Crystal; Symmetry; experiment; Theory; Bulk elastic modulus [GPa]
HfRuTe; No. 216; -; r²SCAN; 157
Bi3Sb2Se; P-3m1; -; PBEsol; 59
Ta3NbCo2; Fmm2; -; r²SCAN; 230
lanthanum zirconate pyrochlore; -; bulk modulus 168 GPa (powder, synchrotron XRD in a diamond anvil cell); r²SCAN; 170
La8P3Se4S; No. 166; -; r²SCAN+rVV10; 77
C11H18O4; P21; -; r²SCAN+rVV10; 12
Cr4O7; P-1; -; r²SCAN; 224
ordered ScAs0.5P0.5; No. 166; -; r²SCAN; 97
AmCl3; P63/m; -; r²SCAN; 39
Sc3Au2; No. 127; -; r²SCAN; 99
GaAlBAs3; No. 8; -; HSE06; 89
SrLa2Cr2O7; No. 139; -; r²SCAN+U; 168
ordered WTe0.5S1.5; No. 187; -; r²SCAN+rVV10; 56
Ni4SnSb12; No. 204; -; r²SCAN; 80
LuCoF6; No. 148; -; PBEsol; 10
antifluorite rubidium oxide; -; -; AM05; 24
Au2CuGa; P4/mmm; -; PBEsol; 150
ordered GaP0.2Sb0.8; No. 82; -; PBEsol; 57
Mo8Fe; I4/mmm; -; r²SCAN; 254
Na2Mn3SiO6; No. 157; -; r²SCAN+U; 92
Nb2RuMo; No. 47; -; r²SCAN; 236
B2 YRh; Pm-3m; -; PET-OMat-S (machine-learned potential); 107
Nb4CoSi; No. 124; -; PBEsol; 205
Nb5VRh2; No. 115; -; r²SCAN; 209
CaMoO3; C2/c; -; r²SCAN+U; 174
HfZnGa; No. 187; -; r²SCAN; 128
YFeBN; No. 129; -; r²SCAN; 169
Ga4As2PSb; No. 82; -; PET-OMat-S (machine-learned potential); 58
Sc5CoCu4; P4/mmm; -; r²SCAN; 96
tungsten disulfide; No. 205; WS2 (P63/mmc): bulk modulus 61 GPa; rev-vdW-DF2; 154
L12 Co3Pt; -; -; r²SCAN; 208
Mn6AlGe; No. 123; -; r²SCAN; 96